{"formula": "In2 Mg1", "sg": "I4/mmm", "xc": "r2SCAN", "volume [Å³/atom]": 24}
{"formula": "Br3 Cs1 Pb1", "sg": "Cmcm", "case": "uniaxially strained by -1% along [100]", "xc": "r2SCAN", "volume [Å³/atom]": 39, "lab value": "unstrained Br3 Cs1 Pb1 (Pnma): volume = 39.66 Å³/atom (293 K, diffraction)"}
{"formula": "Ag1 Cd2 Ga1 Se4", "sg": "I4̄2m", "xc": "vdW-DF3-opt1", "volume [Å³/atom]": 26}
{"formula": "Bi4 Pt3 Te2", "sg": "P31m", "xc": "PBEsol", "volume [Å³/atom]": 26}
{"formula": "O4 Ti2 V1", "sg": "Fdd2", "xc": "r²SCAN+U", "volume [Å³/atom]": 11}
{"formula": "Ag2 Bi1 Cl6", "sg": "P4₂/mnm", "xc": "r²SCAN+rVV10", "volume [Å³/atom]": 26}
{"formula": "B3 V2", "sg": "Cmcm", "xc": "SOGGA", "volume [Å³/atom]": 8, "lab value": "volume = 8.41 Å³/atom (diffraction)"}
{"formula": "Ag1 Hf4 In3", "sg": "I4/mmm", "xc": "r2SCAN", "volume [Å³/atom]": 21}
{"formula": "Bi1 O7 Y3", "sg": "P1̄", "xc": "r2SCAN", "volume [Å³/atom]": 14}
{"formula": "Mg2 Rh3 V1", "sg": "Cmmm", "xc": "r2SCAN", "volume [Å³/atom]": 14}
{"formula": "B6 Hf1 V2", "sg": "P6/mmm", "xc": "r2SCAN", "volume [Å³/atom]": 9}
{"formula": "Ca2 Ga3 La1 Pd1 Pt2", "sg": "Amm2", "case": "at p = 3 GPa", "xc": "PBEsol", "volume [Å³/atom]": 19}
{"formula": "α-MoB₂", "xc": "SevenNet-0 (machine-learned potential)", "volume [Å³/atom]": 9, "lab value": "volume = 8.14 Å³/atom (diffraction)"}
{"formula": "Mg3 Zn13", "sg": "Amm2", "xc": "r2SCAN", "volume [Å³/atom]": 15}
{"formula": "TaMo3Ir8Co4", "sg": "Cm", "xc": "HSE06", "volume [Å³/atom]": 13}
{"formula": "Mg2 N1 Sc6", "sg": "Fm3̄m", "xc": "r2SCAN", "volume [Å³/atom]": 21}
{"formula": "B2 VRu", "sg": "Pm-3m", "xc": "LDA", "volume [Å³/atom]": 13, "lab value": "volume = 13.37 Å³/atom (diffraction)"}
{"formula": "CoCu2Al2", "sg": "Imm2", "xc": "PET-OMat-S (machine-learned potential)", "volume [Å³/atom]": 13}
{"formula": "YCd4O(BO3)3", "sg": "Cm", "xc": "r2SCAN", "volume [Å³/atom]": 12, "lab value": "volume = 11.94 Å³/atom (293 K, diffraction)"}
{"formula": "CaLuRh2", "sg": "Cmmm", "xc": "r2SCAN", "volume [Å³/atom]": 19}
{"formula": "Ag2 Al3 La1", "sg": "P6/mmm", "xc": "r2SCAN", "volume [Å³/atom]": 20}
{"formula": "Cd2 Pb2 S3 Te1", "sg": "Cm", "case": "uniaxially strained by +1.6% along [010]", "xc": "r2SCAN", "volume [Å³/atom]": 26}
{"formula": "H3 Ru1 Th1", "sg": "Cmcm", "xc": "r2SCAN", "volume [Å³/atom]": 11}
{"formula": "Al1 Cl6 Mg1 Tl1", "sg": "P312", "xc": "r2SCAN", "volume [Å³/atom]": 27}
{"formula": "GaHF4", "sg": "Imma", "xc": "r²SCAN+rVV10", "volume [Å³/atom]": 9}
{"formula": "Br6 Pu2 Rb1", "sg": "P3̄1m", "xc": "r²SCAN+U", "volume [Å³/atom]": 42}
{"formula": "Ga1 Ru1 Sc1", "sg": "Cmcm", "xc": "HSE06", "volume [Å³/atom]": 17}
{"formula": "O8 Sr6 Zr1", "sg": "Fm3̄m", "xc": "r²SCAN+D3(BJ)", "volume [Å³/atom]": 17}
{"formula": "Al1 Ga1 N1 P1", "sg": "R3m", "case": "+0.5% isotropic strain within the (0001) plane", "xc": "TM", "volume [Å³/atom]": 16}
{"formula": "Sc2TiRu5Si2", "sg": "P4/mbm", "xc": "r2SCAN", "volume [Å³/atom]": 15}
{"formula": "B6 Y1", "sg": "Pm3̄m", "xc": "mBEEF", "volume [Å³/atom]": 10}
{"formula": "La12 Mg3 Y1", "sg": "P4/mmm", "xc": "r2SCAN", "volume [Å³/atom]": 35}